With r²SCAN+rVV10, we obtain for CuCdAlTe3 [Cm] an average volume per atom of 29.4 Å³/atom.
Calculations on AlAgZr₂ [P4/mmm, #123] (+0.5% axial strain in the [110] direction) with r²SCAN yield an average volume per atom of 19.4 Å³/atom.
With r²SCAN+rVV10, we obtain for Pd₂ReTi₃ [P4/mmm, #123] an average volume per atom of 15.3 Å³/atom.
Calculations on NiNbHfSi₃ [Amm2, #38] with PBEsol yield an average volume per atom of 15.0 Å³/atom.
Calculations on Zn₆IrCdBa [P3m1, #156] with PET-OMat-S (machine-learned potential) yield an average volume per atom of 19.5 Å³/atom.
With r²SCAN, we obtain for Cu₉Ge [C2, #5] an average volume per atom of 11.8 Å³/atom.
With PBEsol, we obtain for ordered Ga₀.₇₅Al₀.₂₅P₀.₂₅As₀.₇₅ [R3m, #160] (under an applied pressure of 2 GPa) an average volume per atom of 21.5 Å³/atom.
With HSE06+D3, we obtain for S [P3221] (+1.5% uniaxial strain along [0001]) an average volume per atom of 27.1 Å³/atom. Experimentally, unstrained S (Fddd) has a volume of 25.32 Å³/atom (diffraction).
Calculations on Cu₈PdSc₃ [P3m1, #156] with r²SCAN yield an average volume per atom of 14.1 Å³/atom.
Calculations on dimanganese boride [I4/mcm, #140] with PBEsol yield an average volume per atom of 8.5 Å³/atom. In the lab, Mn2B (I4/mcm) shows a volume of 9.29 Å³/atom (diffraction).
Calculations on NbAuAl2 [P4/mmm] with r²SCAN yield an average volume per atom of 16.3 Å³/atom.
With GFN1-xTB (tight binding), we obtain for In3Al2As5 [R3m] (at 4 GPa) an average volume per atom of 23.4 Å³/atom.
Calculations on W₃S₄ [R3̄, #148] with r²SCAN yield an average volume per atom of 19.2 Å³/atom.
Calculations on SnCrSbO₆ [P4₂nm, #102] with r²SCAN+U yield an average volume per atom of 11.2 Å³/atom.
Calculations on TiHf₂SiO₈ [I4̄, #82] with r²SCAN yield an average volume per atom of 10.2 Å³/atom.
With LDA, we obtain for Ca4AsSeSCl [I-4m2] (+0.5% uniaxial strain along [100]) an average volume per atom of 23.8 Å³/atom.